Simulation summary

Q: What does r2SCAN+SOC give for ZrIrPb [P-62m]?
A: The mean atomic volume is 20.0 Å³ per atom.

Q: What does PBEsol give for ordered ScTe₀.₅Se₀.₅ [P4/mmm, tetragonal]?
A: The mean atomic volume is 22.2 Å³ per atom.

Task: estimate the r2SCAN result for ordered Sn₀.₅Ge₀.₅N [R3̄m, rhombohedral].
Answer: mean atomic volume 13.6 Å³ per atom

Q: What does r2SCAN+U give for SnNiF₆ [C2/m, monoclinic]?
A: The mean atomic volume is 14.0 Å³ per atom.
Experiment gives SnNiF6 (R-3) a volume of 13.18 Å³/atom (diffraction).

Q: What does r2SCAN give for Cu₃K₂CsAs₂ [R3̄m, rhombohedral]?
A: The mean atomic volume is 26.0 Å³ per atom.

Q: What does MACE-MPA-0 (machine-learned potential) give for PtFeMnTi [F4̄3m, cubic] (+1.5% biaxial strain in the (001) plane)?
A: The mean atomic volume is 14.3 Å³ per atom.

Q: What does r2SCAN+D3(BJ) give for Kr [Im-3m] (at 4 GPa)?
A: The mean atomic volume is 32.6 Å³ per atom.

Task: estimate the HSE06+D3 result for C₂₀H₁₃Br₂Sb [P1̄, triclinic].
Answer: mean atomic volume 12.4 Å³ per atom

Task: estimate the TM result for Ir₂RuSi₂ [P3̄m1, trigonal].
Answer: mean atomic volume 13.9 Å³ per atom

Q: What does r2SCAN give for Cu₃SrBa₂F₁₄ [C2/c, monoclinic]?
A: The mean atomic volume is 13.6 Å³ per atom.

Task: estimate the MACE-MPA-0 (machine-learned potential) result for Al₅Ir₄Ti [P4/mmm, tetragonal].
Answer: mean atomic volume 14.1 Å³ per atom

Q: What does PBEsol give for ordered Si₀.₅Ge₀.₁₂₅Sn₀.₃₇₅ [P2, monoclinic] (+2.4% uniaxial strain along [001])?
A: The mean atomic volume is 25.5 Å³ per atom.